DFT results

WTeO$_{6}$ (R-3), element: Te by r²SCAN, harmonic, at constant volume => harmonic heat capacity at 298 K by r2SCAN 144.0 J/(mol K)
ThCr2Si2-type LaCo$_{2}$Si$_{2}$ by PET-OMAD-S (machine-learned potential) => lowest optical phonon at the zone centre (negative if imaginary) 146.2 cm⁻¹, mean linear thermal expansion coefficient at 300 K 13.78 10⁻⁶/K, mean Grüneisen parameter at 300 K 2.147, heat capacity at constant pressure at 300 K 112.70 J/(mol K), entropy at 298.15 K 128.50 J/(mol K)
Y2PdAg2 (I4/mmm) by PBEsol, quasi-harmonic to first order, at constant pressure, with the electrons' part, if any => heat capacity at constant pressure at 300 K by PBEsol 126.5 J/(mol K)
LaPtIn$_{4}$ (Cmcm) by r²SCAN, harmonic => ratio of the lowest phonon gap's upper edge to its lower (1 if there is no gap) by r2SCAN 1, zero-point energy by r2SCAN 18.8 meV per atom, vibrational entropy at 298 K by r2SCAN 272.4 J/(mol K)
rock-salt ZrN (Fm-3m) by DFT-PBEsol => mean linear thermal expansion coefficient at 300 K 6.094 10⁻⁶/K, mean Grüneisen parameter at 300 K 1.771, heat capacity at constant pressure at 300 K 39.96 J/(mol K), entropy at 298.15 K 37.36 J/(mol K) [experimental value: linear thermal expansion coefficient 7.24 10⁻⁶/K (293 to 1373 K, 4.4% porosity), heat capacity 40.56 J/(mol K) (300 K), standard entropy 9.3 cal/(mol K) (298 K)]
Li$_{2}$VO$_{3}$ (C2/m) by harmonic phonons (r²SCAN+U, with PBEsol+U's Born charges) => ratio of the lowest phonon gap's upper edge to its lower (1 if there is no gap) by r2SCAN+U 1.08, zero-point energy by r2SCAN+U 74.0 meV per atom, vibrational entropy at 298 K by r2SCAN+U 88.8 J/(mol K), harmonic heat capacity at 298 K by r2SCAN+U 109.8 J/(mol K)
AlWO$_{4}$ (C2/m) by r²SCAN, quasi-harmonic to first order, at constant pressure, with the electrons' part, if any => heat capacity at constant pressure at 300 K by r2SCAN 103.8 J/(mol K)
rutile ZnF2 (P42/mnm) by DFT-PBEsol => lowest optical phonon at the zone centre (negative if imaginary) 57.96 cm⁻¹, mean linear thermal expansion coefficient at 300 K 6.894 10⁻⁶/K, mean Grüneisen parameter at 300 K 0.738, heat capacity at constant pressure at 300 K 65.52 J/(mol K), entropy at 298.15 K 76.56 J/(mol K) [experimental value: linear thermal expansion coefficient 9.8 10⁻⁶/K, Grüneisen parameter 0.97, heat capacity 65.7 J/(mol K) (298 K), standard entropy 73.7 J/(mol K) (298 K)]
Li$_{3}$V$_{2}$OF$_{7}$ (Cm) by harmonic phonons (r²SCAN+U, with PBEsol+U's Born charges) => vibrational entropy at 298 K by r2SCAN+U 252 J/(mol K), lowest phonon among the waves that double the cell (negative if imaginary) by r2SCAN+U 43 cm⁻¹, ratio of the lowest phonon gap's upper edge to its lower (1 if there is no gap) by r2SCAN+U 1, highest phonon at Γ without the LO shift by r2SCAN+U 657 cm⁻¹, most imaginary phonon (negative, or 0 if there is none) by r2SCAN+U 0 cm⁻¹, lowest optical phonon at Γ (negative if imaginary) by r2SCAN+U 133 cm⁻¹
AcP (Fm-3m) by PBEsol, harmonic => ratio of the lowest phonon gap's upper edge to its lower (1 if there is no gap) by PBEsol 1.09, zero-point energy by PBEsol 26.7 meV per atom, vibrational entropy at 298 K by PBEsol 75.8 J/(mol K)
ordered AlP$_{0.5}$Sb$_{0.5}$ (P-4m2) by PET-OMAD-S (machine-learned potential) => lowest optical phonon at the zone centre (negative if imaginary) 92.09 cm⁻¹, mean linear thermal expansion coefficient at 300 K 5.702 10⁻⁶/K, mean Grüneisen parameter at 300 K 0.741, heat capacity at constant pressure at 300 K 43.98 J/(mol K), entropy at 298.15 K 55.54 J/(mol K)
fcc Al by DFT-PBEsol => mean linear thermal expansion coefficient at 300 K 19.02 10⁻⁶/K, mean Grüneisen parameter at 300 K 2.021, heat capacity at constant pressure at 300 K 23.80 J/(mol K), entropy at 298.15 K 26.62 J/(mol K) [experimental value: linear thermal expansion coefficient 23 10⁻⁶/K (293 K, selected literature value), Grüneisen parameter 2.14 (adiabatic decompression), heat capacity 24.3 J/(mol K) (300 K), standard entropy 28.3 J/(mol K) (298.15 K, evaluated compilation)]
GaSbO$_{4}$ (I4$_{1}$md), temperature: 300 by PET-MAD, anharmonic (SCPH), at 300 K, on a structure that the potential relaxed and DFT didn't => volume at 300 K by SCPH in a learned potential 10.91 Å³ per atom, vibrational entropy at 300 K by SCPH in a learned potential 97.8 J/(mol K)
rock-salt TiN (Fm-3m) by DFT-PBEsol => mean linear thermal expansion coefficient at 300 K 6.528 10⁻⁶/K, mean Grüneisen parameter at 300 K 1.783, heat capacity at constant pressure at 300 K 37.28 J/(mol K), entropy at 298.15 K 29.46 J/(mol K) [experimental value: linear thermal expansion coefficient 9.35 10⁻⁶/K (cubic), heat capacity 8.86 cal/(mol K) (298.15 K, low-temperature calorimetry), standard entropy 30.29 J/(mol K) (298 K)]
rhombohedral Bi by DFT-PBEsol => mean linear thermal expansion coefficient at 300 K 9.648 10⁻⁶/K, mean Grüneisen parameter at 300 K 0.901, heat capacity at constant pressure at 300 K 25.03 J/(mol K), entropy at 298.15 K 55.72 J/(mol K) [experimental value: linear thermal expansion coefficient 13.2 10⁻⁶/K (273 to 373 K), Grüneisen parameter 1.11 (thermodynamic), heat capacity 25.5 J/(mol K) (rhombohedral, 298 K), standard entropy 56.74 J/(mol K) (298.15 K)]
CsCl-type HoHg by PBEsol, quasi-harmonic to first order, at constant pressure => heat capacity at constant pressure at 300 K by PBEsol 51.8 J/(mol K)
MoW3 (Fm-3m) by PET-OMAD-S (machine-learned potential) => mean linear thermal expansion coefficient at 300 K 5.210 10⁻⁶/K, mean Grüneisen parameter at 300 K 1.784, heat capacity at constant pressure at 300 K 95.32 J/(mol K), entropy at 298.15 K 130.20 J/(mol K)
zinc-blende GaN (F-43m) by DFT-PBEsol => mean linear thermal expansion coefficient at 300 K 3.900 10⁻⁶/K, mean Grüneisen parameter at 300 K 0.849, heat capacity at constant pressure at 300 K 35.60 J/(mol K), entropy at 298.15 K 32.78 J/(mol K) [experimental value: GaN (P63mc): heat capacity 35.16 J/(mol K) (300 K, handbook value), standard entropy 36.4 J/(mol K) (at 298 K, by low-temperature heat-capacity calorimetry); GaN (hexagonal, P63mc): linear thermal expansion coefficient 5.59 10⁻⁶/K (used for in-plane mismatch)]
KTbO$_{2}$ (R-3m) by PBEsol, quasi-harmonic to first order, at constant pressure, with the electrons' part, if any => heat capacity at constant pressure at 300 K by PBEsol 88.8 J/(mol K)
ordered Cd$_{0.5}$Zn$_{0.5}$S (P3m1) by PET-OMAD-S (machine-learned potential) => lowest optical phonon at the zone centre (negative if imaginary) 53.32 cm⁻¹, mean linear thermal expansion coefficient at 300 K 5.395 10⁻⁶/K, thermal expansion coefficient across the c axis at 300 K 5.729 10⁻⁶/K, thermal expansion coefficient along the c axis at 300 K 4.726 10⁻⁶/K, mean Grüneisen parameter at 300 K 0.611, heat capacity at constant pressure at 300 K 45.94 J/(mol K)
Sr$_{3}$WO$_{4}$F$_{4}$ (P-43m) by r²SCAN, harmonic => ratio of the lowest phonon gap's upper edge to its lower (1 if there is no gap) by r2SCAN 1.23, zero-point energy by r2SCAN 53.0 meV per atom, vibrational entropy at 298 K by r2SCAN 319 J/(mol K)
CsSrPd$_{3}$Sb$_{3}$ (C2/m) by a learned potential, quasi-harmonic to first order, at constant pressure, on a structure that the potential relaxed and DFT didn't => heat capacity at constant pressure at 300 K by a learned potential 197.6 J/(mol K)
rock-salt ScSb by DFT-PBEsol => mean linear thermal expansion coefficient at 300 K 11.02 10⁻⁶/K, mean Grüneisen parameter at 300 K 1.474, heat capacity at constant pressure at 300 K 48.38 J/(mol K), entropy at 298.15 K 71.26 J/(mol K)
AlB2-type ScB$_{2}$ (P6/mmm), 10 GPa by PET-OMAD-S (machine-learned potential) => lowest optical phonon at the zone centre (negative if imaginary) 447.7 cm⁻¹, mean linear thermal expansion coefficient at 300 K 6.298 10⁻⁶/K, thermal expansion coefficient across the c axis at 300 K 4.266 10⁻⁶/K, thermal expansion coefficient along the c axis at 300 K 10.36 10⁻⁶/K, mean Grüneisen parameter at 300 K 1.414, heat capacity at constant pressure at 300 K 47.19 J/(mol K) [experimental value: ScB2 (AlB2 type, P6/mmm) at ambient pressure: linear thermal expansion coefficient 7.6 10⁻⁶/K (along c, 293 to 873 K, X-ray diffraction); ScB2 (P6/mmm) at ambient pressure: linear thermal expansion coefficient 7.1 10⁻⁶/K (293 to 873 K, average over directions)]